Cu6Zn3As4S12 (space group P1) by r2SCAN meta-GGA -> electron mass 26° off the [101] direction 0.74 mₑ, electron effective mass at 22° from the normal to the bc plane 1.6 mₑ, electron mass 17° off the [011] direction 1.7 mₑ
monoclinic TeS2O8 (space group C2/m, No. 12), electrons in the conduction band by HSE06 + spin-orbit coupling -> thermoelectric power at 900 K and a carrier density of 1e+18 cm⁻³ -662 uV/K, thermoelectric power at 900 K and a carrier density of 1e+19 cm⁻³ -464 uV/K, thermoelectric power at 900 K and a carrier density of 1e+20 cm⁻³ -271 uV/K, thermoelectric power at 900 K and a carrier density of 1e+21 cm⁻³ -107 uV/K
cubic Ca2ZrFeO6 (space group Fm-3m, No. 225), constrained to the Ba2ZrFeO6 lattice by DFT (PBEsol) (remark: doubtful) -> minimum optical phonon frequency ω_min at the Γ point (imaginary modes negative) -158.4 cm-1
tetragonal FeNi2PtN (space group P4/mmm, No. 123) by r2SCAN meta-GGA -> density of states at the Fermi energy 0.51 per eV per atom
perovskite praseodymium scandate, at 600 kelvin by r2SCAN meta-GGA -> cubic anharmonicity of the forces at classical thermal amplitudes as a percentage of the harmonic term 20, four-phonon scattering as a percentage of all scattering of heat-carrying phonons 14, percentage of lattice thermal conductivity from wave-like tunnelling 20
ZrPtSi (space group Pnma) by DFT (PBEsol) -> volume 16.1 Å³/atom [measured: volume = 16.17 Å³/atom (295 K, diffraction)]
SrIn4Sn4 (space group P42/nmc) by r2SCAN meta-GGA -> strontium 4d density of states at the Fermi energy per eV per strontium atom 0.093, indium 5s density of states at the Fermi energy per eV per indium atom 0.038, indium 5p density of states at the Fermi energy per eV per indium atom 0.12, tin 5s density of states at the Fermi energy per eV per tin atom 0.040, tin 5p density of states at the Fermi energy per eV per tin atom 0.17
P-62m Pd2Si(11-21) on R-3c LaAlO3(0001) by r²SCAN+rVV10 -> shortest interatomic distance across the interface 1.71 Å, interface dipole 2.26 eV